Calculated properties

SevenNet-0 (machine-learned potential) predicts that WCu2Ni [I4/mmm] has an atomic volume of 12.6 Å^3/atom. SevenNet-l3i5 (machine-learned potential) predicts that NaAlGeO4 [I-4] has an atomic volume of 14.5 Å^3/atom. r2SCAN meta-GGA gives GaInAl2Mn4 [P4/mmm] ((2+2) SL) (remark: doubtful) an atomic volume of 15.0 Å^3/atom. r2SCAN+rVV10 gives SnSeHBr [R3m] an atomic volume of 19.9 Å^3/atom. HISS gives InAg2 [Cmcm] ((001)-plane biaxial strain: -1.5%) an atomic volume of 18.9 Å^3/atom. r2SCAN meta-GGA predicts that GaFe3C [R-3m] has an atomic volume of 11.3 Å^3/atom. r2SCAN meta-GGA gives a random alloy of ZnGe0.375Si0.625P2 [I-42d] an atomic volume of 19.3 Å^3/atom. r2SCAN meta-GGA predicts that IrRuNb6 [Pm-3] has an atomic volume of 17.0 Å^3/atom. r2SCANh predicts that InSb2O4Br [P4/mmm] has an atomic volume of 15.7 Å^3/atom. r2SCAN+SOC gives YAcNa2S4 [P2/m] (at 3 gigapascals) an atomic volume of 23.5 Å^3/atom. r2SCAN+rVV10 predicts that ScLaO3 [P21/m] has an atomic volume of 15.7 Å^3/atom. When ScLaO3 (Pnma) is measured, the volume is 13.31 Å³/atom (diffraction). r2SCAN meta-GGA predicts that TiBeBaO4 [Cm] has an atomic volume of 15.2 Å^3/atom.